Simulation summary

| Formula | Symmetry | Case | Theory | Result | measured |
|---|---|---|---|---|---|
| ScAu2 | #139 | - | DFT (PBEsol) | 300 K lattice-scattering resistivity in the basal plane 9.100 μΩ cm; ρph(300 K) along c 10.86 μΩ cm; λ 0.161; electronic mean free path ℓ at room temperature 17.27 nm | - |
| Ti2Ta3C3N2 | #71 | - | DFT (r2SCAN) | density ρ 11.09 g/cc; decomposition energy (negative if stable) 51 meV atom⁻¹; cohesive energy (E_coh) 7.70 eV per atom; density of states at the Fermi level 0.35 per eV per atom | - |
| Ti2RuBe | #225 | - | DFT (r2SCAN) | density ρ 6.17 g/cc; cohesive energy (E_coh) 5.26 eV per atom; density of states at the Fermi level 0.56 per eV per atom | - |
| Cd7Se6Cl2 | #115 | - | hybrid DFT (HSE06) | theoretical minimum direct band gap 1.76 eV | - |
| alpha-nickel sulphide | #194 | - | hybrid DFT (HSE06) | theoretical minimum direct band gap 2.54 eV | - |
| SrLaBi | Imm2 | - | vdW-DF | mean density of states in a window of roughly ±0.4 eV centred on EF 1.095 states/eV per atom | - |
| Li5Fe3O8 | #1 | - | r2SCAN+U | max. atomic moment 3.87 Bohr magnetons; saturation magnetisation μ_0M_s 0.25 T; min(E_non-FM) − EFM -63 meV per magnetic atom | - |
| CoBe3Al2 | #53 | - | DFT (r2SCAN) | E_f -0.3 eV per atom | - |
| anatase TiO2 | I41/amd | - | r2SCAN with independent particles and G0W0's gap, at 315 nm | birefringence Δn at 315 nm for a photon energy below the direct gap 0.203; refractive index at 315 nm (for photon energies below the direct gap) 2.84 | - |
| Rh2IrH | #164 | - | PBEsol with the coupling to phonons | linear specific heat coefficient 12.90 mJ/(mol K²) | - |
| beta-MgCl2 | P-3m1 | sheet, 3 layers | rev-vdW-DF2 | energy of cleavage 0.2 J m⁻² | - |
| Rb3TaO4 | #36 | - | r2SCAN+rVV10 | V/N 22 A^3/atom | - |
| ZB gallium monoarsenide(1 1 0) | - | film 4.0 angstroms in thickness | AM05 | surface IP 5.1 eV | surface ionisation energy 5.56 eV ((110) face) |
| Ba2FeH6 | #225 | - | DFT (r2SCAN) | V/N 13 A^3/atom | - |
| Mn4Co4NiSn | R3m | - | DFT (PBE) | max. atomic moment 3.16 Bohr magnetons; saturation magnetisation μ_0M_s 1.67 T; absolute DOS spin polarization at EF 100 %; min(E_non-FM) − EFM 74 meV per magnetic atom | - |
| TiVP | P-62m | - | DFT (r2SCAN) | density ρ 5.26 g/cc; cohesive energy (E_coh) 5.36 eV per atom; density of states at the Fermi level 0.313 per eV per atom | - |
| Cs2KSc3Zr2S10 | #8 | - | r2SCAN+rVV10 | magnetization M 0.0 μB/atom | - |
| NbZr2CN2 | I4mm | - | DFT (PBEsol) | density ρ 7.497 g/cc; average nearest-neighbor distance ⟨dNN⟩ 2.229 Å; length of lattice vector a 3.203 Å; cell length c 13.61 Å; average of the 6 shortest interatomic distances from the Nb site 2.256 Å | - |
| W2HI2Br3 | Ama2 | - | r2SCAN+U+rVV10 | density ρ 5.73 g/cc | - |
| CoNiAs | F-43m | double counting: fixed, kelvin: 600 | PBEsol+DMFT at 600 K with a fixed double counting, paramagnetic | paramagnetic DMFT band gap 0.0 eV; DMFT mass enhancement 1.4; coefficient of the T-linear electronic heat capacity per formula unit in DMFT 8.6 mJ/(mol K²); max. long-lived local moment mz (DMFT, PM phase) 0.2 Bohr magnetons; highest DMFT-calculated instantaneous local moment along the quantization axis 1.44 Bohr magnetons | - |
| KNa3HgTe3 | #25 | - | DFT (r2SCAN) | V/N 34 A^3/atom | - |
| TaIrSi | #62 | - | DFT (r2SCAN) | magnetization M 0.0 μB/atom | - |
| La2MnRuO6 | #148 | - | r2SCAN+U | max. atomic moment 4.04 Bohr magnetons; saturation magnetisation μ_0M_s 0.28 T; min(E_non-FM) − EFM -83 meV per magnetic atom | - |
| C15 Laves phase BaPt2 | - | - | DFT (r2SCAN) | solar absorptance αs (flat surface) 47 %; localized surface plasmon resonance quality factor −ε1/ε2 at 633 nm 0.00; spectral reflectance at 633 nm 57 %; light transmittance τv of a layer of thickness 10 nm under daylight illumination 19 % | - |
| Y2MoRuB4 | Pmn21 | - | DFT (PBE) | magnetization M 0.0 μB/atom | - |
| Sr4FeO5 | #63 | - | r2SCAN+U | density ρ 4.92 g/cc; decomposition energy (negative if stable) 43 meV atom⁻¹ | - |
| Sb4C3 | #166 | - | DFT (PBEsol) | frequency of the lowest Γ-point optical mode (negative values denote imaginary frequencies) -340.5 1/cm | - |
| CaF2 | Fm-3m | +1.5% biaxial strain in the (001) plane | DFT (PBEsol) | V/N 14 A^3/atom | unstrained CaF2 (Fm-3m): volume 13.59 Å³/atom (298 K, diffraction) |
| antifluorite dilithium telluride | - | - | DFT (PBEsol) | length of lattice vector a 6.448 Å; density ρ 3.506 g/cc; average nearest-neighbor distance ⟨dNN⟩ 2.792 Å | a = 6.517 Å (antifluorite), density 3.39 g/cm³ (fluorite, X-ray) |
| LiEuAlF6 | #216 | - | r2SCAN+rVV10 | max. atomic moment 6.86 Bohr magnetons; saturation magnetisation μ_0M_s 0.76 T; min(E_non-FM) − EFM 1 meV per magnetic atom | - |
| YPtP | #194 | - | DFT (r2SCAN) | E_f -1.5 eV per atom | - |
| Rb2NiH2 | I4/mmm | - | DFT (r2SCAN) | density ρ 3.48 g/cc; decomposition energy (negative if stable) 211 meV atom⁻¹; cohesive energy (E_coh) 2.16 eV per atom | - |